DFT results

At the r²SCAN+rVV10 level, C<sub>14</sub>H<sub>14</sub>O<sub>3</sub> [P-1] shows an energy above the convex hull of 143 meV/atom, a cohesive energy of 5.06 eV atom⁻¹ and a calculated density of 1.49 g/cm3. According to r²SCAN+rVV10, MnZrS<sub>4</sub> [P2/m] has a layer exfoliation energy of 19.5 meV Å⁻², an E<sub>exf</sub> of 69 meV/atom, a monolayer IP of 6.26 eV and a monolayer electron affinity of 5.72 eV. At the r²SCAN level, RbFeZrS<sub>3</sub> [Cmcm] shows a Drude plasma frequency of 1.00 eV, an rms Fermi velocity ⟨v_F²⟩^(1/2) of 1.98 ×10⁵ m/s, a ρλ of 120 ×10⁻¹⁶ Ω m², a min. plasma freq. of 0.08 eV, a max. plasma freq. of 1.46 eV and a best-axis ρλ of 62.3 ×10⁻¹⁶ Ω m². According to r²SCAN, CaMg<sub>2</sub>Au<sub>4</sub> [I4/mmm] has a Drude plasma energy of 5.4 eV, an rms Fermi velocity of 0.88 ×10⁶ m/s, a N(E<sub>F</sub>) for both spins of 0.29 per eV per atom, a dimensionless electron–phonon coupling (EPC) strength λ of 0.28, an electron-phonon coupling parameter for transport of 0.29 and a phonon energy at which the cumulative transport electron-phonon coupling reaches half its total of 7.7 meV. At the HISS level, the (001) surface of LaSbO4 [C2/c] (10.2 Å film) shows a CBM depth below vacuum of 2.69 eV. According to r²SCAN, Sc<sub>4</sub>SbN<sub>3</sub> [P6<sub>3</sub>/mmc] (temp. 300 K) has a 50% thermal conductivity accumulation frequency of 116 1/cm and a 90% thermal conductivity accumulation frequency of 263 1/cm. At the r²SCAN level, Ti<sub>4</sub>GaP [P4/mcc] shows a worst-axis ρ<sub>0λ</sub> of 31.2 ×10⁻¹⁶ Ω m². At the r²SCAN+U level, NiAlTaO<sub>6</sub> [P2/c] shows a calculated minimum direct band gap of 1.70 eV. At the r²SCAN+D3(BJ) level, MoH<sub>3</sub>F<sub>3</sub> [R3m] shows a hole effective mass m<sub>h</sub>* harmonically averaged over directions of 1.559 m_e. At the r²SCAN shifted to the HSE06 gap level, Na<sub>2</sub>Ca<sub>3</sub>NpS<sub>6</sub> [C2/m] shows an index of refraction for b-polarized light (589 nm) of 2.21, a principal refractive index at 589 nm (9° from a) of 2.23 and a refractive index at 589 nm approximately along c* of 2.29. At the r²SCAN+U shifted to the HSE06 gap level, Tb<sub>3</sub>Fe<sub>5</sub>O<sub>12</sub> [Ia-3d] shows a direct-transition absorption onset at α = 10 × 10⁴ cm⁻¹ of 4.14 eV, a linear absorption coefficient (direct transitions, 589 nm) of 0.00 per μm and a theoretical maximum power conversion efficiency of a 0.5 μm thick solar cell from direct absorption of 0.2 %. At the r²SCAN level, Zr<sub>3</sub>NbC<sub>4</sub> [Cmmm] shows a width of the photon-energy range with indefinite permittivity of 0.00 eV, a CIE 1976 a,b chroma of 1, a L* of 70, an a* of -1, a b* component in CIE L*a*b* color space of -1 and a lowest principal plasma energy of 4.99 eV. At the r²SCAN+rVV10 level, the (100) surface of LaSbS [P4/nmm] (ending in half a plane of LaSbS over LaSbS) shows a surface relaxation Δz of the outer La atoms (relative to the slab center, outward positive) of -0.43 Å, a surface relaxation Δz of the outer Sb atoms (relative to the slab center, outward positive) of 0.01 Å and a surface relaxation Δz of the outer S atoms (relative to the slab center, outward positive) of -0.20 Å. According to r²SCAN, Ba<sub>6</sub>Ru<sub>3</sub>O<sub>12</sub>Cl<sub>2</sub> [P-3m1] has an electron effective mass of 12.00 m_e. According to r²SCAN, CaMgAu<sub>2</sub> [P4/mmm] has a density of states N(E) averaged over approximately E<sub>F</sub> ± 0.2 eV of 0.391 states/eV per atom, a mean Fermi velocity ⟨v<sub>F</sub>⟩ of 8.385 10⁵ m/s, a free-carrier plasma energy averaged over all directions of 7.131 eV, a Drude ħω_p (ab-plane component) of 7.100 eV, an unscreened plasma frequency along c of 7.192 eV and a direction-averaged resistivity scaling figure of merit (ρ<sub>0λ</sub>) of 10.13 10⁻¹⁶ Ω m². According to r²SCAN, Ra<sub>4</sub>Ge<sub>2</sub>O [P2<sub>1</sub>/m] has a shear modulus of elasticity of 7 GPa and a Young's modulus E of 18 GPa. According to r²SCAN+rVV10, TaNbSe<sub>4</sub> [P-6m2] has an energy above the convex hull of 0.0 meV/atom, a cohesive energy of 5.29 eV atom⁻¹, a calculated density of 7.32 g/cm3 and a formation energy per atom including spin-orbit coupling of -0.970 eV atom⁻¹. At the r²SCAN level, a crystalline MoTa gate electrode on a-Al<sub>2</sub>O<sub>3</sub>, with 4.5 interfacial O atoms per nm² (remark: a learned potential made the glass; this method failed its lab check) shows an effective work function of 4.276 eV. At the r²SCAN level, RbBrO<sub>3</sub> [R3m] shows a square of the largest thickness-shear coupling factor k of 10.6 %, a largest thin-film piezoelectric coefficient e<sub>31</sub>,f of 0.16 C/m2 and a maximum energy harvesting figure of merit of 0.45 GPa. According to r²SCAN, HfGa2-type TiAl<sub>2</sub> has a Tc with μ* = 0.10 of 0.00 K and a Tc with μ* = 0.16 of 0.00 K. According to r²SCANh, Mg<sub>11</sub>GaSe<sub>4</sub>S<sub>8</sub> [P1] has a calculated energy gap including spin-orbit interaction of 1.97 eV, a calculated density of 2.64 g/cm3 and a decomposition energy (negative if stable) of 77 meV/atom. At the r²SCAN level, Nb<sub>12</sub>Al<sub>3</sub>Sn [Pmmm] shows a smallest niobium–niobium separation d<sub>min</sub> of 2.49 Å, a minimum niobium–aluminum bond distance d<sub>min</sub> of 2.86 Å and a minimum niobium–tin bond distance d<sub>min</sub> of 2.95 Å. When NbS2 (3-layer polytype, R3m) is measured, the highest zone-centre phonon is 450 cm⁻¹ (Raman spectroscopy). At the r²SCAN+rVV10 level, NbS<sub>2</sub> [R-3m] (remark: has imaginary modes; without LO-TO splitting) shows an ω<sub>max</sub>(Γ) of 400 1/cm. According to r²SCAN, YZrCo<sub>6</sub>B<sub>4</sub> [Pmmm] has an electric field gradient V<sub>zz</sub> at Y of 15.5 ×10²¹ V/m², an electric field gradient asymmetry η at the yttrium nucleus of 0.04, an electric field gradient V<sub>zz</sub> at Zr of 4.46 ×10²¹ V/m², an electric field gradient asymmetry η at the zirconium nucleus of 0.21, an absolute value of the nuclear quadrupole coupling constant of zirconium of 19.0 MHz and a highest Zr NQR frequency of 5.65 MHz.